{"compound": "YNiB2", "space_group": "Amm2", "system": "at 6 GPa", "method": "HISS", "frequency of the lowest Γ-point optical mode (negative values denote imaginary frequencies) [1/cm]": 153.1}
{"compound": "(001)-oriented N₄TaTi₄ surface", "space_group": "I4/m, tetragonal", "method": "DFT (r2SCAN)", "WF [eV]": 2.93}
{"compound": "AlCsGeO₄", "space_group": "Imm2, orthorhombic", "method": "DFT (r2SCAN)", "electron density-of-states effective mass [m₀]": 0.42, "effective DOS Nc (T = 300 K) [cm⁻³]": 6.9e+18, "ΔE to next CB [eV]": 1.91, "effective hole mass [m₀]": 11, "DOS effective mass m*_DOS (holes) [m₀]": 15, "effective density of states in the valence band at 300 K [cm⁻³]": 1.5e+21}
{"compound": "K2TlTe2", "space_group": "Ibam", "method": "r²SCAN+rVV10", "reflectance trough wavelength [nm]": 530, "reflectivity at the dip wavelength [%]": 19}
{"compound": "Fe3N2", "space_group": "I4/mmm", "system": "+0.75% uniaxial strain along [100]", "method": "rev-vdW-DF2", "remark": "not the ground state", "calculated Eg [eV]": 0.00}
{"compound": "LuO₂Rb", "space_group": "R3̄m, rhombohedral", "method": "DFT (r2SCAN)", "stiffness matrix element C11 [GPa]": 209, "stiffness matrix element C12 [GPa]": 54.8, "stiffness matrix element C13 [GPa]": 37.2, "stiffness matrix element C33 [GPa]": 177, "stiffness matrix element C44 [GPa]": 38.0, "stiffness matrix element C14 [GPa]": 7.7}
{"compound": "BeO", "space_group": "P42/mnm", "system": "-2% uniaxial strain along [100]", "method": "hybrid DFT (HSE06)", "lattice constant c [Å]": 2.688, "mass per unit volume [g/cm3]": 2.960, "average nearest-neighbor distance ⟨dNN⟩ [Å]": 1.610, "distance from oxygen to the closest atom in its first coordination shell [Å]": 1.610, "distance from oxygen to the furthest atom in its first coordination sphere [Å]": 1.666, "mean ε_trans [%]": 0.498, "observed": "unstrained BeO (P42/mnm): a = 4.75, c = 2.47 Å (diffraction); unstrained BeO (β, tetragonal, P42/mnm): density = 2.69 g/cm³ (theoretical density, high-temperature phase)"}
{"compound": "S₃Ti", "space_group": "P2₁/m, monoclinic", "system": "Cl_S center, Wyckoff position 2e (0.74, 0.25, 0.45), at the chemical potential limit most favorable to the defect", "method": "r²SCAN+rVV10 with HSE06 band edges", "remark": "further charges may be stable", "formation energy for EF in the middle of the band gap [eV]": 0.56}
{"compound": "BiSnY", "space_group": "Cmcm, orthorhombic", "method": "r²SCAN+rVV10", "formation enthalpy [eV/atom]": -0.70}
{"compound": "ZnZr₂", "space_group": "I4/mmm, tetragonal", "method": "DFT (PBEsol)", "magnetic moment [μB per atom]": 0.00}
{"compound": "Be₁₂V", "space_group": "I4/mmm, tetragonal", "method": "DFT (r2SCAN)", "resistivity–mean free path product along the worst axis [×10⁻¹⁶ Ω m²]": 28.0}
{"compound": "La₂PPd₂Sb", "space_group": "P6̄m2, hexagonal", "method": "DFT (r2SCAN)", "antimony 5s occupation number per atom": 1.4, "occupied Sb 5s band centre relative to EF [eV]": -10.18, "antimony 5p occupation number per atom": 3.7, "occupied Sb 5p band centre relative to EF [eV]": -3.18, "phosphorus 3p occupation number per atom": 3.8, "occupied P 3p band centre relative to EF [eV]": -3.44}
{"compound": "As₄Hf₂ScZr", "space_group": "P2/m, monoclinic", "method": "DFT (r2SCAN)", "shear modulus [GPa]": 68.3, "tensile modulus [GPa]": 172, "negative ratio of transverse to axial strain": 0.26, "mass per unit volume [g/cm3]": 8.23, "bulk modulus B [GPa]": 120, "elastic anisotropy (universal index)": 1.5}
{"compound": "PtTaTe₄", "space_group": "P2/m, monoclinic", "method": "rev-vdW-DF2", "near-Fermi-level density of states (DOS, window half-width ≈ 0.2 eV) [states/eV per atom]": 0.638}
{"compound": "NaTi2(P2O7)2", "space_group": "P1", "method": "r²SCAN+U shifted to the HSE06 gap", "calculated E_onset − Eg [eV]": 0.15, "optical absorption edge at 10 μm⁻¹ (direct transitions only) [eV]": 4.64, "absorption coefficient at 589 nm from direct transitions [per μm]": 0.71, "ideal solar conversion efficiency of a 0.5 micron thick PV cell without phonon-assisted absorption [%]": 5.2}
{"compound": "Al₅RuTi", "space_group": "P4/mmm, tetragonal", "method": "PET-OMAD-S (machine-learned potential)", "frequency of the lowest Γ-point optical mode (negative values denote imaginary frequencies) [1/cm]": 166.9}
{"compound": "HgInPSe", "space_group": "R3m, rhombohedral", "system": "T = 300 K", "method": "r²SCAN+rVV10", "a-axis phonon thermal conductivity κph [W/mK]": 2.2, "LTC along the b-axis [W/mK]": 2.2, "lattice thermal conductivity along [001] [W/mK]": 1.1}
{"compound": "C16H14K2N6O5", "space_group": "C2", "system": "holes", "method": "HSE06 + SOC", "remark": "The holes are so heavy that they may hop rather than move in bands, which the calculation assumes", "Seebeck coefficient S at T = 900 K and doping concentration 1e+18 cm⁻³ [μV K⁻¹]": 788, "Seebeck coefficient S at T = 900 K and doping concentration 1e+19 cm⁻³ [μV K⁻¹]": 589, "Seebeck coefficient S at T = 900 K and doping concentration 1e+20 cm⁻³ [μV K⁻¹]": 391, "Seebeck coefficient S at T = 900 K and doping concentration 1e+21 cm⁻³ [μV K⁻¹]": 189}
{"compound": "CsLiMgS₂", "space_group": "I4̄m2, tetragonal", "method": "DFT (r2SCAN)", "r2SCAN band gap without spin-orbit coupling [eV]": 3.80}
{"compound": "RhSb3", "space_group": "Im-3", "method": "DFT (r2SCAN)", "single-axis rms displacement u_rms (Rh, 298 K) [Å]": 0.062, "single-axis rms displacement u_rms (Sb, 298 K) [Å]": 0.074}
{"compound": "CoIn2", "space_group": "Fddd", "system": "+1.5% uniaxial strain along [001]", "method": "hybrid DFT (HSE06)", "near-Fermi-level density of states (DOS, window half-width ≈ 0.4 eV) [states/eV per atom]": 0.437, "E(ε) − E(0) [meV atom⁻¹]": 1.904, "uniaxial tensile stress (negative in compression) [GPa]": 2.260}
{"compound": "SrCaAuSb", "space_group": "F-43m", "system": "+0.75% uniaxial strain along [100]", "method": "hybrid DFT (HSE06)", "frequency of the lowest Γ-point optical mode (negative values denote imaginary frequencies) [1/cm]": 44.18}
{"compound": "zinc-blende MgTe", "system": "+1% strain applied along the [001] axis", "method": "DFT (r2SCAN)", "average volume per atom [A^3/atom]": 33.9, "observed": "unstrained MgTe (P63mc): volume = 32.42 Å³/atom (diffraction)"}
{"compound": "InO₆SnSr₂", "space_group": "P2₁/c, monoclinic", "method": "DFT (r2SCAN)", "mean Sr Bader volume [Å3]": 16.4, "mean In Bader volume [Å3]": 11.1, "mean Sn Bader volume [Å3]": 9.6, "mean O Bader volume [Å3]": 14.1}
{"compound": "Ni₂RuV", "space_group": "P4/mmm, tetragonal", "method": "DFT (r2SCAN)", "σ_abs/V for a small spherical nanoparticle in water at λ = 400–700 nm [μm²/μm³]": 7.3, "σ_abs/V for a small spherical nanoparticle in water at λ = 700–1350 nm [μm²/μm³]": 2.2}
{"compound": "Br₆Na₂Zr", "space_group": "R3̄, rhombohedral", "method": "r²SCAN+rVV10", "effective mass of electrons in the (001) plane [m₀]": 3.4, "electron effective mass along c [m₀]": 20}
{"compound": "AuMg₂Pt₉", "space_group": "P4/mmm, tetragonal", "method": "DFT (r2SCAN)", "remark": "metallic, and in good metals electrons carry most of the heat", "bulk modulus divided by modulus of rigidity": 3.08, "longitudinal sound velocity [km/s]": 4.15, "speed of sound (transverse waves) [km/s]": 1.98, "mean sound speed [km/s]": 2.22, "characteristic Debye temperature Θ [K]": 266, "minimum lattice thermal conductivity [W/mK]": 0.73}
{"compound": "AgI₃In₂", "space_group": "Pnma, orthorhombic", "method": "DFT (r2SCAN)", "mass per unit volume [g/cm3]": 5.21, "formation energy with respect to competing phases [meV atom⁻¹]": 41, "cohesive energy of the solid [eV/atom]": 2.35}
{"compound": "Ca₃Cl₂O₆Se₂", "space_group": "C2, monoclinic", "method": "DFT (r2SCAN)", "E_hull [meV atom⁻¹]": 0.0, "cohesive energy of the solid [eV/atom]": 4.61, "mass per unit volume [g/cm3]": 3.39}
{"compound": "CdFrSbTe₃", "space_group": "P2₁/m, monoclinic", "method": "r²SCAN+rVV10", "E_hull [meV atom⁻¹]": 3, "mass per unit volume [g/cm3]": 5.91, "formation enthalpy with spin-orbit coupling [eV/atom]": -0.587}
{"compound": "Co₄Sn₁₂Y", "space_group": "Im3̄, cubic", "method": "DFT (r2SCAN)", "zz component of the Y electric-field-gradient tensor in its principal axis system [×10²¹ V/m²]": 0.08, "EFG asymmetry parameter η at the Y site": 0.47, "zz component of the Co electric-field-gradient tensor in its principal axis system [×10²¹ V/m²]": 5.81, "EFG asymmetry parameter η at the Co site": 0.35, "Co quadrupolar coupling magnitude [MHz]": 59.0, "highest nuclear quadrupole resonance frequency of cobalt [MHz]": 12.5}
{"compound": "Ag₂Ba₈Pt₃", "space_group": "C2/m, monoclinic", "method": "DFT (r2SCAN)", "zz component of the Ag electric-field-gradient tensor in its principal axis system [×10²¹ V/m²]": 1.88, "EFG asymmetry parameter η at the Ag site": 0.79}